Calculated properties

Experimentally, Al3H6KO14S2 (R-3m) has a = 6.97 Å (alunite). SCAN predicts that alunite (Al3H6KO14S2) has a lattice constant a of 6.970 Å and a lattice constant c of 17.094 Å. DFT (r2SCAN) predicts that CuIn3Sb2Te2 (P-4m2) has a lattice constant a of 4.546 Å, a lattice constant c of 12.69 Å, a density of 5.742 g/cm³, a mean distance to the nearest neighbour of 2.741 Å, a shortest distance from Cu to its first shell of neighbours of 2.617 Å and a longest distance from Cu to its first shell of neighbours of 2.617 Å. HSE06+D3 gives a two-dimensional crystal of FI2La (bilayer, 0° twist, I atop I) a lattice constant a of 4.285 Å, a mean distance to the nearest neighbour of 2.898 Å, a height between the outermost atoms of 13.06 Å and a spacing of the two layers' centres of 8.622 Å. In experiments on FeSi2 (Cmce), a = 9.879, b = 7.801, c = 7.837 Å (polycrystal, 295 K, powder X-ray diffraction, on the paper's own axes). In experiments on unstrained FeSi2 (β, Cmce), the density is 4.93 g/cm³ (300 K). hybrid DFT (HSE06) gives beta-FeSi2 (biaxial ε∥ = -3%, (010) plane) a lattice constant a of 9.485 Å, a lattice constant b of 7.775 Å, a lattice constant c of 7.495 Å, a density of 5.384 g/cm³, a mean distance to the nearest neighbour of 2.263 Å and a shortest distance from Fe to its first shell of neighbours of 2.258 Å. DFT (r2SCAN) gives B2MoNb (Amm2) a lattice constant a of 3.120 Å, a lattice constant b of 3.228 Å, a lattice constant c of 8.609 Å, a density of 8.063 g/cm³ and a mean distance to the nearest neighbour of 2.111 Å. Experiment gives AlSc (Pm-3m) a = 3.45 Å (CsCl type, 298 K). r2SCAN+D3 predicts that B2 AlSc has a lattice constant a of 3.348 Å. In experiments on CsGdHgSe3 (Cmcm), a = 4.276, b = 15.877, c = 11.114 Å (153 K, diffraction, on the paper's own axes). hybrid DFT (HSE06) gives CsGdHgSe3 (Cmcm) a lattice constant a of 4.324 Å, a lattice constant b of 16.205 Å and a lattice constant c of 11.217 Å. DFT (r2SCAN) gives C4NbTaTi2 (I4/mmm) a lattice constant a of 4.412 Å and a lattice constant c of 8.792 Å. DFT (r2SCAN) predicts that Al2Co3W (P4/mmm) has a lattice constant a of 2.740 Å, a lattice constant c of 9.369 Å, a density of 9.785 g/cm³, a mean distance to the nearest neighbour of 2.459 Å, a shortest distance from Co to its first shell of neighbours of 2.423 Å and a longest distance from Co to its first shell of neighbours of 2.925 Å. DFT (r2SCAN) gives Ge2SiSn (P3m1) (under 6 GPa pressure) a lattice constant a of 3.998 Å, a lattice constant c of 6.668 Å, a density of 5.254 g/cm³, a mean distance to the nearest neighbour of 2.436 Å, a shortest distance from Ge to its first shell of neighbours of 2.406 Å and a longest distance from Ge to its first shell of neighbours of 2.518 Å. DFT-PBEsol predicts that a thin (100)-oriented layer of CoIr2Ni (~7 Å thick) has a lattice constant a of 3.610 Å, a lattice constant b of 7.463 Å, a mean distance to the nearest neighbour of 2.499 Å and a height between the outermost atoms of 5.354 Å. hybrid DFT (HSE06) predicts that an Y atom occupying a La lattice site (Y_La) (site 1 of 2) in α-La2O9W2 (on 1 of 4 sublattice sites) has a lattice constant a of 6.950 Å, a lattice constant b of 7.276 Å, a lattice constant c of 7.228 Å, a mean distance from the doped site to its 9 nearest neighbours of 2.515 Å and a change in volume per atom of -3.706 %. DFT (r2SCAN) predicts that Ni2PdPtV2 (Pmm2) has a lattice constant a of 2.666 Å, a lattice constant b of 3.587 Å, a lattice constant c of 8.000 Å, a density of 11.30 g/cm³, a mean distance to the nearest neighbour of 2.568 Å and a shortest distance from Pd to its first shell of neighbours of 2.606 Å. Experiment gives AgInSe2 (I-42d) a = 6.102, c = 11.69 Å (chalcopyrite, 298 K). r2SCANh gives chalcopyrite AgInSe2 a lattice constant a of 6.149 Å and a lattice constant c of 11.837 Å. DFT (r2SCAN) gives CoInMgPt (P4/mmm) a lattice constant a of 4.226 Å, a lattice constant c of 13.67 Å, a density of 10.70 g/cm³ and a mean distance to the nearest neighbour of 2.691 Å. DFT-PBEsol predicts that Ba2CoPtN (P4/mmm) (at 4 GPa) has a lattice constant a of 5.485 Å, a lattice constant c of 3.449 Å, a density of 8.684 g/cm³, a mean distance to the nearest neighbour of 2.435 Å, a shortest distance from Co to its first shell of neighbours of 1.724 Å and a longest distance from Co to its first shell of neighbours of 1.724 Å. When unstrained Ca2Nb2O7 (phase not stated) is measured, the density is 4.39 g/cm³. DFT (r2SCAN) predicts that Ca2Nb2O7 (C2/m) (biaxial ε∥ = -1%, (001) plane) has a lattice constant a of 6.732 Å, a lattice constant b of 9.568 Å, a lattice constant c of 5.541 Å, a density of 3.579 g/cm³, a mean distance to the nearest neighbour of 1.936 Å and a shortest distance from O to its first shell of neighbours of 1.832 Å. When BFe2 (I4/mcm) is measured, a = 5.1 Å (tetragonal) and the density is 7.32 g/cm³ (tetragonal). DFT (r2SCAN) gives tetragonal BFe2 (I4/mcm) a lattice constant a of 5.088 Å, a lattice constant c of 4.237 Å, a density of 7.417 g/cm³, a mean distance to the nearest neighbour of 2.153 Å, a shortest distance from Fe to its first shell of neighbours of 2.170 Å and a longest distance from Fe to its first shell of neighbours of 2.719 Å. DFT (r2SCAN) gives AlBO4Zn (I-4) (biaxial ε∥ = -0.8%, (001) plane) a lattice constant a of 4.462 Å, a lattice constant c of 7.066 Å, a density of 3.946 g/cm³, a mean distance to the nearest neighbour of 1.587 Å, a shortest distance from Al to its first shell of neighbours of 1.764 Å and a longest distance from Al to its first shell of neighbours of 1.764 Å. r2SCAN+rVV10 gives a Pd atom occupying a Hf lattice site (Pd_Hf) in CdI2-type HfTe2 (on 1 of 9 sublattice sites) a lattice constant a of 3.958 Å, a lattice constant c of 6.759 Å, a mean distance from the doped site to its 6 nearest neighbours of 2.762 Å and a change in volume per atom of -0.848 %. hybrid DFT (HSE06) gives AuBi2CuTe6 (Cm) (uniaxial strain ε = +0.8% along [001]) a lattice constant a of 19.84 Å, a lattice constant b of 4.509 Å, a lattice constant c of 7.502 Å, a density of 7.146 g/cm³, a mean distance to the nearest neighbour of 2.751 Å and a shortest distance from Cu to its first shell of neighbours of 2.610 Å. hybrid DFT (HSE06) predicts that Ga6InP7 (R3m) (biaxial ε∥ = +2%, (0001) plane) has a lattice constant a of 3.984 Å, a lattice constant c of 66.59 Å, a density of 4.082 g/cm³, a mean distance to the nearest neighbour of 2.381 Å, a shortest distance from In to its first shell of neighbours of 2.493 Å and a longest distance from In to its first shell of neighbours of 2.550 Å. Experimentally, LiO (P63/mmc) at ambient pressure has a density of 2.31 g/cm³. hybrid DFT (HSE06) gives LiO (P42/mnm) (at 10 GPa) a lattice constant a of 4.330 Å, a lattice constant c of 3.500 Å, a density of 2.322 g/cm³, a mean distance to the nearest neighbour of 1.670 Å, a shortest distance from O to its first shell of neighbours of 1.486 Å and a longest distance from O to its first shell of neighbours of 1.486 Å. In the lab, AgSc (Pm-3m) shows a = 3.412 Å (experimental lattice constant quoted from earlier work). DFT-PBEsol gives B2 AgSc (Pm-3m) a lattice constant a of 3.382 Å.